{"compound": "Tl2CrTiCl6", "space_group": "C2", "method": "r²SCAN", "maximum local magnetic moment [μB]": 3.35, "μ_0M [T]": 0.00}
{"compound": "Ti2Be3Zn", "space_group": "R-3m", "method": "r²SCAN", "net magnetic moment μ [μ_B/atom]": 0.42}
{"compound": "Co2MnAl", "space_group": "Fm-3m", "method": "r²SCAN", "D_calc [g/cm³]": 7.31, "cohesive energy [eV/atom]": 4.42, "D(E_F) [per eV per atom]": 0.41}
{"compound": "TaOsSb", "space_group": "F-43m", "method": "PET-OMAD, quasi-harmonic to first order (on a structure that the potential relaxed and DFT didn't)", "orientationally averaged coefficient of linear thermal expansion α at 300 K from a machine-learned interatomic potential [ppm/K]": 5.5, "mean α_L (ML potential, 300–1000 K) [ppm/K]": 5.7, "average Grüneisen parameter at 300 K from a machine-learning potential": 1.56, "MLIP-predicted coefficient of thermal expansion α_a at 300 K [ppm/K]": 5.5, "linear thermal expansion coefficient along the b axis at 300 K from a machine-learned potential [ppm/K]": 5.5, "MLIP-predicted c-axis CTE at 300 K [ppm/K]": 5.5}
{"compound": "Tl2ZnI4", "space_group": "P21", "method": "HSE06", "calculated band gap E_g [eV]": 3.70}
{"compound": "Fe6SnGe", "space_group": "P4/mmm", "method": "r²SCAN", "current spin polarization [%]": 80, "smallest principal plasma frequency [eV]": 4.95, "largest plasma energy ħω_p along any direction [eV]": 5.37, "resistivity scaling figure of merit ρ_0 × λ [10⁻¹⁶ Ω m²]": 12.5, "ρλ along the best axis [10⁻¹⁶ Ω m²]": 11.7, "ρλ along the worst axis [10⁻¹⁶ Ω m²]": 14.5}
{"compound": "NaInO2", "space_group": "R-3m", "method": "PET-OMAD-S (machine-learned potential)", "elastic tensor component C44 [GPa]": 42.20, "Poisson's ratio ν_H in the Hill approximation": 0.247, "speed of sound (longitudinal, polycrystalline) [km/s]": 5.475, "speed of sound (shear waves, polycrystal) [km/s]": 3.174, "Debye temperature from elastic constants [K]": 452.2}
{"compound": "blue gold (AuIn2)", "system": "+1% uniaxial strain along [001], other dimensions held", "method": "PBEsol", "density of states N(E) averaged over approximately E_F ± 0.2 eV [states/eV per atom]": 0.345, "average Fermi velocity [10⁵ m/s]": 11.52, "polarization-averaged intraband plasma energy [eV]": 7.331, "free-carrier plasma energy in the ab plane [eV]": 7.306, "free-carrier plasma energy in the c direction [eV]": 7.380, "product of resistivity and electron mean free path, averaged over directions [10⁻¹⁶ Ω m²]": 11.28}
{"compound": "K3Sb", "space_group": "P63/mmc", "method": "PET-OMAD-S (machine-learned potential)", "elastic tensor component C44 [GPa]": 4.50, "Poisson's ratio ν_H in the Hill approximation": 0.277, "speed of sound (longitudinal, polycrystalline) [km/s]": 2.966, "speed of sound (shear waves, polycrystal) [km/s]": 1.647, "Debye temperature from elastic constants [K]": 157.5}
{"compound": "NaTaO3", "space_group": "R-3", "method": "MACE-MPA-0+D3(BJ) (machine-learned potential)", "bulk modulus B [GPa]": 84}
{"compound": "KFe2S3", "space_group": "Cmcm", "method": "r2SCAN+rVV10", "mean atomic volume [Å3/atom]": 22.1, "expt.": "volume 22.56 Å³/atom (diffraction)"}
{"compound": "CeRh2Si", "space_group": "Cmcm", "method": "r²SCAN", "D_calc [g/cm³]": 8.51, "formation energy ΔE_cp relative to the most competing phases [meV per atom]": -28, "cohesive energy [eV/atom]": 5.94, "D(E_F) [per eV per atom]": 0.99}
{"compound": "TiSiC2", "space_group": "R3m", "system": "+0.75% biaxial strain in the (0001) plane", "method": "r²SCAN", "E_strain [meV per atom]": 1.330, "average in-plane stress (σ_xx + σ_yy)/2 (tensile > 0) [GPa]": 3.033}
{"compound": "ordered Cs0.5Li0.5CdBi", "space_group": "P-3m1", "method": "r²SCAN", "mean atomic volume [Å3/atom]": 33.1}
{"compound": "Mn2VSe3", "space_group": "P63/mcm", "method": "r²SCAN", "D_calc [g/cm³]": 5.68, "formation energy ΔE_cp relative to the most competing phases [meV per atom]": 18, "cohesive energy [eV/atom]": 4.08}
{"compound": "spinel ZnGa2O4", "space_group": "Fd-3m", "system": "temperature: 300, bands: hse06, carriers: holes, doping: 19", "method": "phonons at Γ and the response to a field (r2SCAN)", "relative permittivity ε_r (static, AMSET input)": 10.5, "effective phonon energy for polar optical scattering [meV]": 76}